Computed values

tetragonal PtRh$_{4}$ in I4/m, No. 87 / PBEsol (remark: without LO-TO splitting) / highest zone-center phonon 216 cm-1
hexagonal YMoB$_{4}$ in P6/mmm, No. 191 / PET-OMat-S (machine-learned potential) (remark: without LO-TO splitting) / highest zone-center phonon 731 cm-1
Zn4TaPN6 in Cm, on the lattice of Zn4AsPN6 / PBEsol (remark: without LO-TO splitting) / highest zone-center phonon 937 cm-1
orthorhombic CuCrHfS$_{4}$ in Imma, No. 74 / r2SCAN (remark: without LO-TO splitting) / highest zone-center phonon 397 cm-1
tetragonal AgCd$_{2}$TlSe$_{4}$ in I$\bar{4}$2m, No. 121 / PBEsol (remark: without LO-TO splitting) / highest zone-center phonon 188 cm-1
tetragonal MnNiGa in I4mm, No. 107 / PBEsol (remark: without LO-TO splitting) / highest zone-center phonon 265 cm-1
tetragonal SrNi$_{2}$P$_{2}$ in I4/mmm, No. 139 / r2SCAN (remark: without LO-TO splitting) / highest zone-center phonon 333 cm-1
orthorhombic La$_{3}$NS$_{3}$ in Pnma, No. 62 / r2SCAN (remark: without LO-TO splitting) / highest zone-center phonon 504 cm-1
rhombohedral Y$_{2}$Cu$_{3}$Si in R$\bar{3}$m, No. 166 / PET-OMat-S (machine-learned potential) (remark: without LO-TO splitting) / highest zone-center phonon 233 cm-1
orthorhombic Sr$_{4}$Bi$_{2}$S in Cmce, No. 64 / r2SCAN+rVV10 (remark: without LO-TO splitting) / highest zone-center phonon 309 cm-1
monoclinic YSb$_{3}$S$_{6}$ in P2$_{1}$/m, No. 11 / r2SCAN+rVV10 (remark: without LO-TO splitting) / highest zone-center phonon 360 cm-1
rhombohedral Zr$_{2}$InN in R$\bar{3}$m, No. 166 / PBEsol (remark: without LO-TO splitting) / highest zone-center phonon 527 cm-1
zinc-blende InAs in F$\bar{4}$3m, No. 216 / rVV10 (remark: without LO-TO splitting) / highest zone-center phonon 198 cm-1 [experimental value: highest zone-centre phonon 215 cm⁻¹ (polycrystal, far-infrared reflectivity)]
hexagonal MoPt$_{3}$Co$_{2}$ in P$\bar{6}$m2, No. 187 / PET-OMat-S (machine-learned potential) (remark: without LO-TO splitting) / highest zone-center phonon 237 cm-1
tetragonal Ag$_{2}$ZnSiO$_{4}$ in I$\bar{4}$, No. 82 / r2SCAN (remark: without LO-TO splitting) / highest zone-center phonon 885 cm-1
cubic CsRbV$_{2}$N$_{4}$ in F$\bar{4}$3m, No. 216 / HSE06 (remark: without LO-TO splitting) / highest zone-center phonon 1094 cm-1
tetragonal HfFeSi in P4/nmm, No. 129 / HSE06 (remark: without LO-TO splitting) / highest zone-center phonon 421 cm-1
MnRuFeAl in F-43m / PBEsol (remark: not the ground state; without LO-TO splitting) / highest zone-center phonon 363 cm-1
hexagonal MgAs$_{2}$O$_{6}$ in P6$_{3}$/mcm, No. 193 / r2SCAN (remark: without LO-TO splitting) / highest zone-center phonon 799 cm-1
tetragonal In$_{2}$N in I4$_{1}$/amd, No. 141 / r2SCAN (remark: without LO-TO splitting) / highest zone-center phonon 478 cm-1
orthorhombic GeS2 in Fdd2 / r2SCAN+rVV10 (remark: without LO-TO splitting) / highest zone-center phonon 434 cm-1
orthorhombic Rh$_{5}$NiAl$_{6}$ in Cmmm, No. 65 / SevenNet-l3i5 (machine-learned potential) (remark: without LO-TO splitting) / highest zone-center phonon 382 cm-1
hexagonal Au$_{2}$Ga$_{2}$Sb in P6$_{3}$/mmc, No. 194 / PBEsol (remark: without LO-TO splitting) / highest zone-center phonon 166 cm-1
Ba3Sr4(BO3)3F5 in P63mc / r2SCAN (remark: has imaginary modes; without LO-TO splitting) / highest zone-center phonon 1306 cm-1
monoclinic Ge$_{3}$Bi$_{6}$SbAs$_{2}$ in C2/m, No. 12 / PET-MAD-S 1.6 (machine-learned potential) (remark: without LO-TO splitting) / highest zone-center phonon 155 cm-1
monoclinic Sb$_{4}$Se$_{3}$S$_{3}$ in P2$_{1}$/m, No. 11 / r2SCAN+rVV10 (remark: without LO-TO splitting) / highest zone-center phonon 323 cm-1
tetragonal Ti$_{3}$NbCN$_{3}$ in P4mm, No. 99 / HSE06 (remark: without LO-TO splitting) / highest zone-center phonon 684 cm-1
monoclinic Ba$_{2}$N$_{2}$Br in C2/c, No. 15 / PBEsol (remark: without LO-TO splitting) / highest zone-center phonon 1311 cm-1
La2ZnTiO6 in R-3 / PBEsol (remark: without LO-TO splitting) / highest zone-center phonon 711 cm-1
TaZr2Si3C6 in P3m1 / PET-MAD-S 1.6 (machine-learned potential) (remark: without LO-TO splitting) / highest zone-center phonon 816 cm-1
tetragonal K$_{2}$PtBr$_{4}$ in P4/mmm, No. 123 / r2SCAN+rVV10 (remark: without LO-TO splitting) / highest zone-center phonon 228 cm-1 [experimental value: highest zone-centre phonon 232 cm⁻¹ (vibrational spectroscopy)]
trigonal Cs$_{6}$OSe$_{2}$ in P$\bar{3}$m1, No. 164 / PBEsol (remark: without LO-TO splitting) / highest zone-center phonon 235 cm-1